When the potassium cadmium plutonium telluride KCdPuTe3 (Cmcm) is calculated with r2SCAN+rVV10 shifted to the HSE06 gap, the calculated blueshift of the absorption onset from the bandgap is 0.47 eV, the E_onset (direct absorption, α = 10/μm) is 2.37 eV, the α_direct at λ = 589 nm is 0.63 per μm and the photovoltaic efficiency limit of a 0.5 μm film from direct optical transitions is 15.2 %.
When Fe2CuGa (P4/mmm) is calculated with r2SCAN + SOC, the copper orbital moment m_orb for S ∥ c is 0.002 μB and the m_orb(Cu) for M ∥ a is 0.003 μB.
We ran band alignment in G0W0 (on r2SCAN's bands) on the (110) surface of zinc-blende GaAs (F-43m) and found that its surface ionization energy (G0W0) is 5.74 eV and its surface G0W0 electron affinity is 4.16 eV. In experiments on it, the surface ionisation energy is 5.47 eV (single crystal, (110) face, cleaved surface, photoelectric yield spectra) and the surface electron affinity is 4.05 eV (single crystal, (110) face, cleaved surface).
When the scandium nickel phosphide Sc2Ni12P7 (P-6) is calculated with r2SCAN meta-GGA, the nearest-neighbour Ni–P distance is 2.14 Å and the nearest-neighbour Sc–P distance is 2.77 Å.
We ran r2SCAN meta-GGA on bismuth substituting for germanium in perovskite zinc metagermanate (Pnma) (1 in 8) and found that its cell length a is 5.153 Å, its length of lattice vector b is 7.469 Å, its c-axis lattice parameter is 5.058 Å, its mean distance between the dopant and its 6 nearest neighbours is 2.168 Å and its change in cell volume per atom is 5.035 %.
When LiCr2AsO6 (R3) is calculated with r2SCAN+U, the effective valence band density of states (300 K) is 1.2e+21 per cm³, the splitting between the top valence band and the next same-spin band is 0.07 eV and the splitting between the highest spin-up and highest spin-down valence states is 1.46 eV.
When a film of rhombohedral Ni3Se2 (01-12) on tetragonal SrO2 (001) is calculated with r2SCAN+rVV10, the shortest distance across the interface is 3.07 Å and the interface dipole potential step ΔV is 0.16 eV.
When CaAu2Br8 (I422) is calculated with r2SCAN+rVV10, the density of states effective mass for electrons is 1.1 m0, the 300 K effective density of conduction-band states NC is 2.9e+19 per cm³, the spacing of the two lowest CBs is 0.84 eV, the effective mass (holes) is 2.4 m0, the hole DOS mass mdh is 5.1 m0 and the effective valence band density of states (300 K) is 2.8e+20 per cm³.
When the (110) face of copper cobalt fluoride CuCoF4 (Cmmm) (top layer F, then Co, from the bulk band edges) is calculated with HSE06 hybrid DFT, the surface electron affinity χ is 5.19 eV.
When InPb intermetallic (P4/mmm) is calculated with SevenNet-0 (machine-learned potential), the lowest zone-center optical phonon frequency (negative if imaginary) is 41.20 cm⁻¹.
We ran HSE06 hybrid DFT on a praseodymium vacancy defect in Pr2(HPO3)3·H2O (P21/c) (site 4e at 0.09 0.21 0.46) (remark: 4f levels left out) and found that its trap level Et − Ev (−/3−) is 4.38 eV and its trap depth Ec − Et (−/3−) is 3.05 eV.
We ran r2SCAN on a learned potential's paths on Al migration by the vacancy mechanism in GaAl3P4 (P-43m) (charge: 3, path: the easiest) and found that its migration energy barrier is 1.81 eV.
When MgGeO3 (C2/m) is calculated with PET-MAD-S 1.6 (machine-learned potential), the bulk elastic modulus is 129 GPa. In the lab, MgGeO3 (ilmenite, R-3) shows a bulk modulus of 187 GPa.
We ran r2SCAN meta-GGA on the (01-11) face of zirconium tantalum gallium nitride Zr3TaGa2N2 (P3m1) and found that its surface energy is 1.66 J/m2.
When pseudowollastonite-type strontium metasilicate (+1.6% biaxial strain in the (100) plane) is calculated with PET-OMAD-S (machine-learned potential), the lowest zone-center optical phonon frequency (negative if imaginary) is 78.50 cm⁻¹.
We ran r2SCAN meta-GGA on YThMn4Ge4 (P4/mmm) and found that its maximum local magnetic moment is 3.55 μB, its magnetization is 0.00 T, its Fermi-level spin polarization magnitude is 0.00 % and its energy of the lowest non-ferromagnetic order relative to the ferromagnetic state is -95 meV per magnetic atom.
We ran r2SCAN+U+rVV10 on caesium tetrachlorocobaltate (Cs2CoCl4) (Pnma) and found that its V/N is 32.1 Å³/atom.
When the copper nickel tin antimonide Cu4Ni2Sn3Sb3 (R32) (+3% biaxial strain in the (11-20) plane) is calculated with r2SCAN meta-GGA, the V/N is 18.7 Å³/atom.
We ran HSE06 hybrid DFT on the francium potassium gadolinium chloride Fr2KGdCl6 (Fm-3m) and found that its calculated band gap is 6.35 eV.
When the (100) face of C11H18CdO10 (P-1) (top layer O (out of H2O), then H (out of CH2), H (out of HO), CO2 (out of CHO2), H (out of CHO2), O (out of HO), CH (out of CH2), 2 H (out of H2O) and 2 C) is calculated with r2SCAN+rVV10, the occupied surface-state level above the bulk VBM is 0.19 eV and the tensile surface stress τ averaged over in-plane directions is 0.1 N/m.
We ran r2SCAN meta-GGA on the 99Ru Mössbauer effect in GdRu2Al10 intermetallic (Cmcm) and found that its Ru IS vs. Ru metal is -0.34 mm/s, its quadrupole coupling eQV_zz at the Ru site is 0.16 mm/s, its EFG Vzz (Ru) is 2.05 ×10²¹ V/m² and its Ru-site field-gradient asymmetry parameter is 0.31.
When the lanthanum silver tantalum oxide LaAgTa2O7 (I-4m2) is calculated with r2SCAN shifted to the HSE06 gap, the ordinary refractive index at 589 nm is 2.03 and the index of refraction along c at a wavelength of 589 nm is 2.15.
When phosphorus substituting for antimony in GaAl5As5Sb (P3m1) (1 in 4) is calculated with r2SCAN meta-GGA, the energy of substitution is -1.17 eV.
When gadolinium disilicate (Gd2Si2O7) (C2/m) (+0.75% biaxial strain in the (100) plane) is calculated with rigid-ion Morse (force field), the lowest zone-center optical phonon frequency (negative if imaginary) is 92.25 cm⁻¹.
We ran r2SCAN + SOC on mobile electrons in CuHg2BSe4 (I-4) (remark: The undoped crystal's own electrons and holes change the coefficient by 10 μV/K or more up to 10¹⁸ per cm³ at 300 K, up to 10¹⁸ at 600 K and up to 10¹⁹ at 900 K, and the second set's often at heavier doping and lower temperature too. Those values hang on the gap, and on giving electrons and holes the same relaxation time. r2SCAN usually makes a gap too narrow) and found that its peak relaxation-time-normalized power factor at 300 K is 2.4 ×10¹⁰ W/(m K² s), its peak relaxation-time-normalized power factor at 600 K is 11 ×10¹⁰ W/(m K² s) and its peak relaxation-time-normalized power factor at 900 K is 23 ×10¹⁰ W/(m K² s).
When the rubidium potassium vanadium fluoride Rb2KVF6 (C2/m) is calculated with r2SCAN + SOC, the spin magnetisation is 0.13 T.
We ran MACE-MPA-0 (machine-learned potential) on Y4InGa3Al8 (I4/mmm) and found that its Hill shear modulus is 48.53 GPa, its Hill Young's modulus EH is 116.8 GPa, its max. Γ phonon freq. (computed cell) is 265.3 cm⁻¹, its ΔH_mix relative to YGaAl2 (P4/mmm) and YInAl2 (P4/mmm) is 3.609 meV atom⁻¹, its νH is 0.204 and its aggregate compressional wave velocity VP is 5.281 km/s.
When the iridium germanide IrGe (P63/mmc) is calculated with r2SCAN meta-GGA, the magnetic moment is 0.00 μ_B/atom.
We ran HSE06 hybrid DFT on Na2Mo2O7 (C2/m) and found that its V/N is 16.4 Å³/atom.
When stannite-type Cu2ZnGeTe4 is calculated with HSE06 + SOC, the hole effective mass along the heaviest direction is 0.39 m0, the hole DOS mass mdh is 0.46 m0 and the effective valence band density of states (300 K) is 7.7e+18 per cm³.
When RbInICl (R3m) is calculated with r2SCAN+rVV10, the density of states effective mass for electrons is 0.38 m0, the 300 K effective density of conduction-band states NC is 5.8e+18 per cm³, the spacing of the two lowest CBs is 1.84 eV, the effective mass (holes) is 1.7 m0, the hole DOS mass mdh is 4.9 m0 and the effective valence band density of states (300 K) is 2.7e+20 per cm³.
When the cesium potassium gallium chloride CsKGaCl5 (Imm2) is calculated with r2SCAN meta-GGA, the average electron effective mass is 0.66 m0.